First-principles data

Sr2MnO3F (space group P4/nmm, no. 129); r2SCAN+U; maximum phonon frequency 773 cm^-1; frequency of the highest longitudinal optical (LO) mode at the Γ point 710 cm^-1; first moment of the normalized phonon density of states 274 cm^-1; first-moment Debye temperature 525 K; largest gap in the phonon spectrum 0 cm^-1; phonon zero-point energy E_ZP 50.9 meV/atom
TlGdS2 (space group R-3m); r2SCAN+rVV10; maximum phonon frequency 282 cm^-1; frequency of the highest longitudinal optical (LO) mode at the Γ point 270 cm^-1; first moment of the normalized phonon density of states 142 cm^-1; first-moment Debye temperature 272 K; phonon zero-point energy E_ZP 26.4 meV/atom
Ba2Pt3O8 (space group R-3m, no. 166); r2SCAN meta-GGA; maximum phonon frequency 654 cm^-1; frequency of the highest longitudinal optical (LO) mode at the Γ point 654 cm^-1; first moment of the normalized phonon density of states 347 cm^-1; first-moment Debye temperature 666 K; largest gap in the phonon spectrum 27 cm^-1; phonon zero-point energy E_ZP 64.5 meV/atom
post-perovskite MgGeO3 (space group Cmcm); r2SCAN meta-GGA; maximum phonon frequency 783 cm^-1; frequency of the highest longitudinal optical (LO) mode at the Γ point 783 cm^-1; first moment of the normalized phonon density of states 406 cm^-1; first-moment Debye temperature 780 K; largest gap in the phonon spectrum 0 cm^-1; phonon zero-point energy E_ZP 75.6 meV/atom
RbIO4 (space group I41/a, no. 88); r2SCAN meta-GGA; maximum phonon frequency 884 cm^-1; frequency of the highest longitudinal optical (LO) mode at the Γ point 884 cm^-1; first moment of the normalized phonon density of states 316 cm^-1; first-moment Debye temperature 606 K; largest gap in the phonon spectrum 476 cm^-1; phonon zero-point energy E_ZP 58.8 meV/atom
Cs2SiSe4 (space group C2/m, no. 12); r2SCAN+rVV10; maximum phonon frequency 518 cm^-1; frequency of the highest longitudinal optical (LO) mode at the Γ point 518 cm^-1; first moment of the normalized phonon density of states 142 cm^-1; first-moment Debye temperature 273 K; largest gap in the phonon spectrum 113 cm^-1; phonon zero-point energy E_ZP 26.4 meV/atom
Ge8Te7Se (space group R3m); r2SCAN+rVV10; maximum phonon frequency 192 cm^-1; first moment of the normalized phonon density of states 107 cm^-1; first-moment Debye temperature 206 K; largest gap in the phonon spectrum 0 cm^-1; phonon zero-point energy E_ZP 19.9 meV/atom; constant-volume specific heat (Cv, 298 K) 0.250 kJ/(kg K)
Mn5Si2 (space group P41212, no. 92); r2SCAN meta-GGA; maximum phonon frequency 428 cm^-1; first moment of the normalized phonon density of states 227 cm^-1; first-moment Debye temperature 436 K; largest gap in the phonon spectrum 18 cm^-1; phonon zero-point energy E_ZP 42.3 meV/atom; constant-volume specific heat (Cv, 298 K) 0.473 kJ/(kg K)
WMoSe3S (space group P3m1, no. 156); r2SCAN+rVV10; maximum phonon frequency 423 cm^-1; first moment of the normalized phonon density of states 220 cm^-1; first-moment Debye temperature 422 K; largest gap in the phonon spectrum 0 cm^-1; phonon zero-point energy E_ZP 40.9 meV/atom; constant-volume specific heat (Cv, 298 K) 0.245 kJ/(kg K)
Sc4SiSe3 (space group I4/mmm, no. 139); r2SCAN meta-GGA; maximum phonon frequency 369 cm^-1; first moment of the normalized phonon density of states 188 cm^-1; first-moment Debye temperature 361 K; largest gap in the phonon spectrum 53 cm^-1; phonon zero-point energy E_ZP 35.0 meV/atom; constant-volume specific heat (Cv, 298 K) 0.416 kJ/(kg K)
SmBi2O4Br (space group P4/mmm, no. 123); r2SCAN meta-GGA; maximum phonon frequency 565 cm^-1; first moment of the normalized phonon density of states 247 cm^-1; first-moment Debye temperature 475 K; largest gap in the phonon spectrum 13 cm^-1; phonon zero-point energy E_ZP 46.0 meV/atom; constant-volume specific heat (Cv, 298 K) 0.241 kJ/(kg K)
Li2C2O2N8·4H2O (space group P-1, no. 2); r2SCAN+rVV10; maximum phonon frequency 3653 cm^-1; frequency of the highest longitudinal optical (LO) mode at the Γ point 3653 cm^-1; first moment of the normalized phonon density of states 945 cm^-1; first-moment Debye temperature 1814 K; largest gap in the phonon spectrum 1677 cm^-1; phonon zero-point energy E_ZP 175.8 meV/atom
Zr5Pt3 (space group P63/mcm, no. 193); r2SCAN meta-GGA; maximum phonon frequency 264 cm^-1; first moment of the normalized phonon density of states 118 cm^-1; first-moment Debye temperature 227 K; largest gap in the phonon spectrum 0 cm^-1; phonon zero-point energy E_ZP 22.0 meV/atom; constant-volume specific heat (Cv, 298 K) 0.186 kJ/(kg K); vs experiment: Debye temperature 190 K (from the heat capacity, on a polycrystal)
delta-RbPbI3; r2SCAN+rVV10; maximum phonon frequency 124 cm^-1; frequency of the highest longitudinal optical (LO) mode at the Γ point 124 cm^-1; first moment of the normalized phonon density of states 62 cm^-1; first-moment Debye temperature 119 K; largest gap in the phonon spectrum 0 cm^-1; phonon zero-point energy E_ZP 11.5 meV/atom
Zr2RuPdSb2 (space group I-42d, no. 122); r2SCAN meta-GGA; maximum phonon frequency 251 cm^-1; frequency of the highest longitudinal optical (LO) mode at the Γ point 251 cm^-1; first moment of the normalized phonon density of states 162 cm^-1; first-moment Debye temperature 310 K; largest gap in the phonon spectrum 0 cm^-1; phonon zero-point energy E_ZP 30.0 meV/atom
Yb2IrIn8 (space group P4/mmm, no. 123); r2SCAN meta-GGA; maximum phonon frequency 183 cm^-1; first moment of the normalized phonon density of states 100 cm^-1; first-moment Debye temperature 193 K; largest gap in the phonon spectrum 0 cm^-1; phonon zero-point energy E_ZP 18.7 meV/atom; constant-volume specific heat (Cv, 298 K) 0.184 kJ/(kg K)
La2CuN2F2 (space group I4/mmm); r2SCAN meta-GGA; maximum phonon frequency 534 cm^-1; first moment of the normalized phonon density of states 239 cm^-1; first-moment Debye temperature 458 K; largest gap in the phonon spectrum 0 cm^-1; phonon zero-point energy E_ZP 44.4 meV/atom; constant-volume specific heat (Cv, 298 K) 0.377 kJ/(kg K)
KBiP2S6 (space group P21, no. 4); r2SCAN meta-GGA; maximum phonon frequency 678 cm^-1; frequency of the highest longitudinal optical (LO) mode at the Γ point 678 cm^-1; first moment of the normalized phonon density of states 236 cm^-1; first-moment Debye temperature 453 K; largest gap in the phonon spectrum 76 cm^-1; phonon zero-point energy E_ZP 43.9 meV/atom
IrSbP (space group P21/c, no. 14); r2SCAN meta-GGA; maximum phonon frequency 461 cm^-1; first moment of the normalized phonon density of states 226 cm^-1; first-moment Debye temperature 433 K; largest gap in the phonon spectrum 75 cm^-1; phonon zero-point energy E_ZP 41.9 meV/atom; constant-volume specific heat (Cv, 298 K) 0.194 kJ/(kg K)
CoGaAlO4 (space group P4122); r2SCAN+U; maximum phonon frequency 750 cm^-1; first moment of the normalized phonon density of states 411 cm^-1; first-moment Debye temperature 788 K; largest gap in the phonon spectrum 0 cm^-1; phonon zero-point energy E_ZP 76.4 meV/atom; constant-volume specific heat (Cv, 298 K) 0.569 kJ/(kg K)
BaMnSe3 (space group C2/c, no. 15); r2SCAN+rVV10 (remark: has imaginary modes; may be too low, without LO-TO splitting); maximum phonon frequency 275 cm^-1
AgInSiS4 (space group I-4, no. 82); r2SCAN meta-GGA; maximum phonon frequency 552 cm^-1; frequency of the highest longitudinal optical (LO) mode at the Γ point 552 cm^-1; first moment of the normalized phonon density of states 228 cm^-1; first-moment Debye temperature 438 K; largest gap in the phonon spectrum 59 cm^-1; phonon zero-point energy E_ZP 42.5 meV/atom
CsGdZnSe3 (space group Cmcm); r2SCAN+rVV10; maximum phonon frequency 240 cm^-1; frequency of the highest longitudinal optical (LO) mode at the Γ point 240 cm^-1; first moment of the normalized phonon density of states 119 cm^-1; first-moment Debye temperature 228 K; largest gap in the phonon spectrum 10 cm^-1; phonon zero-point energy E_ZP 22.1 meV/atom
Ga3PSe3 (space group Pmn21, no. 31); r2SCAN meta-GGA; maximum phonon frequency 390 cm^-1; frequency of the highest longitudinal optical (LO) mode at the Γ point 390 cm^-1; first moment of the normalized phonon density of states 185 cm^-1; first-moment Debye temperature 355 K; largest gap in the phonon spectrum 40 cm^-1; phonon zero-point energy E_ZP 34.4 meV/atom
Ca2SiO4 (space group P21/c, no. 14); r2SCAN meta-GGA; maximum phonon frequency 1033 cm^-1; frequency of the highest longitudinal optical (LO) mode at the Γ point 1033 cm^-1; first moment of the normalized phonon density of states 411 cm^-1; first-moment Debye temperature 788 K; largest gap in the phonon spectrum 269 cm^-1; phonon zero-point energy E_ZP 76.4 meV/atom
rutile-type ZnF2; r2SCAN meta-GGA; maximum phonon frequency 523 cm^-1; first moment of the normalized phonon density of states 256 cm^-1; first-moment Debye temperature 491 K; largest gap in the phonon spectrum 0 cm^-1; phonon zero-point energy E_ZP 47.6 meV/atom; constant-volume specific heat (Cv, 298 K) 0.626 kJ/(kg K); vs experiment: Debye temperature 416.9 K (rutile, 298 K, from elastic constants, Hill average of single-crystal constants)
NaFeMo2O8 (space group C2/c, no. 15); r2SCAN+U; maximum phonon frequency 981 cm^-1; first moment of the normalized phonon density of states 371 cm^-1; first-moment Debye temperature 712 K; largest gap in the phonon spectrum 293 cm^-1; phonon zero-point energy E_ZP 69.1 meV/atom; constant-volume specific heat (Cv, 298 K) 0.565 kJ/(kg K)
TmCrO4 (space group I4122); r2SCAN+U; maximum phonon frequency 953 cm^-1; first moment of the normalized phonon density of states 375 cm^-1; first-moment Debye temperature 719 K; largest gap in the phonon spectrum 277 cm^-1; phonon zero-point energy E_ZP 69.7 meV/atom; constant-volume specific heat (Cv, 298 K) 0.394 kJ/(kg K)
Ni3S4 (space group Fd-3m, no. 227); r2SCAN meta-GGA; maximum phonon frequency 407 cm^-1; first moment of the normalized phonon density of states 255 cm^-1; first-moment Debye temperature 488 K; largest gap in the phonon spectrum 7 cm^-1; phonon zero-point energy E_ZP 47.4 meV/atom; constant-volume specific heat (Cv, 298 K) 0.501 kJ/(kg K)
cubanite (CuFe2S3); r2SCAN meta-GGA; maximum phonon frequency 403 cm^-1; frequency of the highest longitudinal optical (LO) mode at the Γ point 403 cm^-1; first moment of the normalized phonon density of states 219 cm^-1; first-moment Debye temperature 420 K; largest gap in the phonon spectrum 40 cm^-1; phonon zero-point energy E_ZP 40.7 meV/atom
AlSnO(BO3) (space group Pnma); r2SCAN meta-GGA; maximum phonon frequency 1378 cm^-1; first moment of the normalized phonon density of states 510 cm^-1; first-moment Debye temperature 978 K; largest gap in the phonon spectrum 252 cm^-1; phonon zero-point energy E_ZP 94.8 meV/atom; constant-volume specific heat (Cv, 298 K) 0.506 kJ/(kg K)
SrV2F6 (space group P-31m, no. 162); r2SCAN+U; maximum phonon frequency 511 cm^-1; frequency of the highest longitudinal optical (LO) mode at the Γ point 511 cm^-1; first moment of the normalized phonon density of states 257 cm^-1; first-moment Debye temperature 492 K; largest gap in the phonon spectrum 56 cm^-1; phonon zero-point energy E_ZP 47.7 meV/atom